First-principles data

* Cs2InF5 (P4/mmm): SevenNet-0 (machine-learned potential) C44 6.45 GPa, isotropic Poisson ratio (VRH) 0.276, longitudinal acoustic velocity (polycrystalline average) 2.688 km/s, S-wave velocity of the polycrystalline material 1.496 km/s, θD from elastic constants 169.4 K
* LiAlTe2 (Pna21): HSE06+D3 net magnetization 0.00 μ_B/atom
* orthorhombic Ni2Ge(001) deposited on hexagonal ZnO(11-20): r²SCAN+rVV10 (remark: this method failed a lab check: work of separation) work of interfacial separation 1.68 J/m^2
* AgCuF6Fe (C2/c): r²SCAN+U effective mass of electrons in the [101] direction 15 m_e
* CdInPSe(11-20) surface (R3m), 4.2 Å film: DFT-r2SCAN γ_surf 0.44 J/m^2
* SmPtAl (Pnma): DFT-r2SCAN density of states at the Fermi level with spin-orbit coupling 0.56 per eV per atom
* HfNi3PdSb4Ti2 (Pm): DFT-PBEsol density of states within about 0.4 eV of the Fermi energy 0.476 states/eV per atom, Voigt–Reuss–Hill shear modulus 45.05 GPa, E_Hill 119.1 GPa, isotropic Poisson ratio (VRH) 0.322, longitudinal acoustic velocity (polycrystalline average) 4.438 km/s, S-wave velocity of the polycrystalline material 2.272 km/s
* La3Mg2Si3 (P6_3/mcm), face: (0 0 1): a learned potential, on slabs that it relaxed and DFT didn't average surface energy of the equilibrium crystal shape from slabs relaxed with a machine-learned potential rather than DFT 0.98 J/m^2, fractional contribution of the dominant facet family to the Wulff surface area, using MLFF-relaxed rather than DFT-relaxed slabs 29 %, equilibrium morphology flatness from MLFF-optimised slabs without DFT re-optimisation 1, elongation of the Wulff polyhedron based on surface slabs relaxed by a machine-learned force field instead of DFT 1.05, equilibrium morphology sphericity (slabs optimised by ML potential, not by DFT) 0.93, proportion of the equilibrium habit covered by {001} faces, based on MLP-relaxed slabs without DFT re-relaxation 17 %
* B2Ni3O8Pt (C2/m), at 300 K: r²SCAN+U median phonon group velocity (heat-carrying modes, κ_max direction) 2.6 km/s, median lifetime of heat-carrying phonons along the direction of highest thermal conductivity 16 ps
* vanadium antimonate(101) surface (I4_1md), a half layer of O termination above SbO2, from the bulk band edges: DFT-r2SCAN surface ionisation energy 4.81 eV
* MoCoB (I4/mcm), random solid solution: DFT-r2SCAN average magnitude of the local Co spin moment (atomic spheres) 1.21 μB, average magnitude of the local Mo spin moment (atomic spheres) 0.05 μB
* iseite (Mn2Mo3O8): r²SCAN+U (remark: in its own antiferromagnetic order) net magnetization 0.00 μ_B/atom
* La5Rh (C2/m): DFT-r2SCAN calculated band gap 0.00 eV
* Mg3Pt2Ga3 (Cmcm): DFT-r2SCAN abs. cross section per particle volume (small sphere in water, 400–700 nm) 22 μm²/μm³, abs. cross section per particle volume (small sphere in water, 700–1350 nm) 3.1 μm²/μm³
* GaSrZn (P6_3/mmc): DFT-HSE06 density of states within about 0.4 eV of the Fermi energy 0.490 states/eV per atom
* disilicon dinitride oxide (Cmc2_1): PET-OMAD-S (machine-learned potential) atomic volume 12.0 Å3/atom; vs lab value: volume = 11.70 Å³/atom (diffraction)